Calculated properties

Calculations on Ba4CaS5 [R-3m] with HSE yield a calculated smallest direct band-gap energy E<sub>g</sub>,dir of 3.32 eV.
Calculations on AsCaN [No. 62] with r²SCAN yield a net magnetic moment μ of 0.00 μB per atom.
Calculations on CuLiO [No. 194] with r²SCAN yield a net magnetic moment μ of 0.00 μB per atom.
With r²SCAN, we obtain for magnetite (Fe<sub>3</sub>O<sub>4</sub>) a calculated E<sub>gap</sub> of 0.00 eV.
Calculations on CSi [No. 156] with GGA-PBE (remark: doubtful: it includes the strain energy of another functional's geometry) yield a ΔE relative to P63mc of 0.95 meV per atom.
With PBEsol+DMFT at 600 K, paramagnetic, we obtain for CaMnO<sub>2</sub> [No. 227] (double counting: following, kelvin: 600) a paramagnetic DFT+DMFT gap of 4.5 eV, a largest long-lived local moment along one axis in paramagnetic DMFT of 4.9 Bohr magnetons and a maximum instantaneous local moment along a single axis (DMFT) of 4.87 Bohr magnetons.
With PET-OMat-S (machine-learned potential), we obtain for AlCuIr<sub>2</sub> [No. 156] a volume per atom of 13.9 A^3/atom.
Calculations on As<sub>2</sub>NbNi [No. 62] with r²SCAN yield an E<sub>f</sub> of -0.55 eV per atom.
With r²SCAN, we obtain for eta-Mo₃Mn₃C a volume per atom of 12.9 A^3/atom.
With r²SCAN, we obtain for Co<sub>2</sub>LiY [No. 51] an E<sub>f</sub> of -0.02 eV per atom.
With revPBE, we obtain for L12 TaCo3 [Pm-3m] (+2% uniaxial strain along [001]) an electronic DOS in a window of about ±0.2 eV centered on the Fermi energy of 0.939 states/eV per atom and a mean carrier speed at the Fermi energy of 2.575 10⁵ m/s.
With r²SCAN, we obtain for CHf<sub>2</sub>N<sub>4</sub> [No. 14] (spin polarisation off) a crystallographic density D<sub>x</sub> of 8.62 g/cm^3 and an E<sub>coh</sub> per atom of 6.84 eV per atom.
With r²SCAN, we obtain for BiGdPd<sub>6</sub> [No. 123] a bulk modulus B of 139 GPa.
Calculations on a Ti dopant on a Lu site (Ti<sub>Lu</sub>) in AlLuO<sub>3</sub> [No. 160] (on 1 of 7 sublattice sites) with GGA-PBE yield a highest spin moment of any atom of 0.827 Bohr magnetons.
Calculations on Cs<sub>3</sub>IO [No. 221] with HSE yield a calculated E<sub>gap</sub> of 1.64 eV.
Calculations on PbAlGeH [P3m1] with GGA-PBEsol yield an E<sub>f</sub> of 0.14 eV per atom.
With r²SCAN, we obtain for AsNbSi [No. 129] (pressure: 4 GPa) a volume per atom of 15.8 A^3/atom. When AsNbSi (P4/nmm) at ambient pressure is measured, the volume is 16.04 Å³/atom (diffraction).
Calculations on defect chalcopyrite CdGa<sub>2</sub>S<sub>4</sub> [No. 82] with GGA-PBEsol yield a volume per atom of 22.1 A^3/atom. When it is measured, the volume is 22.37 Å³/atom (diffraction).
With rev-vdW-DF2, we obtain for a 2D sheet of alpha-GeS (thickness 1 layer) a cleavage energy E<sub>cl</sub> of 0.53 J m⁻².
With r2SCAN+U+rVV10, we obtain for CrBO3 [R-3c] an electron density-of-states effective mass of 5.31 m_e, a smallest vertical gap to the next band up among states near the conduction band edge of 0.00 eV, a lightest principal electron mass of 1.96 m_e, a heaviest principal electron mass of 2.53 m_e, a CB to CB+1 separation ΔE at the CBM k-point of 0.23 eV and a hole density-of-states effective mass of 4.97 m_e.
With GGA-PBE, we obtain for Be<sub>3</sub>Pt [No. 223] a volume per atom of 10.2 A^3/atom.
Calculations on GeO<sub>6</sub>Si<sub>2</sub> [No. 145] with G₀W₀@r2SCAN yield a minimum direct G0W0 band gap (r2SCAN starting point) of 8.33 eV and a difference between the direct and fundamental band gaps (G0W0 from r2SCAN) of 0.00 eV.
With GGA-PBEsol, we obtain for hcp Ti a room-temperature resistivity of 52.0 μΩ·cm. In experiments on it, the resistivity is 42 μΩ cm (293 K, handbook value).
With r2SCAN+D4, we obtain for CuBr2 [C2/m] a net magnetic moment μ of 0.00 μB per atom.
With PBE+D3(BJ), we obtain for a Te dopant on a Sb site (Te<sub>Sb</sub>) in Al<sub>4</sub>As<sub>3</sub>Sb [No. 25] (on 1 of 4 sublattice sites) (remark: doubtful) a cell spin magnetic moment of 0.000 Bohr magnetons and a highest spin moment of any atom of 0.000 Bohr magnetons.
With r²SCAN, we obtain for GaNbSi [No. 15] an E<sub>f</sub> of -0.39 eV per atom.
With r²SCAN, we obtain for LaNi<sub>9</sub>Re<sub>2</sub> [No. 166] a net magnetic moment μ of 0.30 μB per atom.
Calculations on cubic antiperovskite AuK<sub>3</sub>O with HSE yield a calculated minimum direct band gap of 1.337 eV.
Calculations on FMoO<sub>3</sub>V [No. 38] with r2SCAN+U yield a net magnetic moment μ of 0.67 μB per atom.
Calculations on PtSbTe [No. 198] with r2SCAN+rVV10, from the optical spectrum yield a Drude plasma frequency of 4.01 eV.
With DD-r2SCANH with spin-orbit coupling, we obtain for BrCl<sub>5</sub>Cs<sub>2</sub>Hf [No. 8] a calculated E<sub>gap</sub> of 6.70 eV.
With GGA-PBEsol, we obtain for Pt<sub>3</sub>Ti<sub>4</sub> [No. 123] a crystallographic density D<sub>x</sub> of 11.18 g/cm^3 and a density of states at the Fermi level of 1.11 per eV per atom.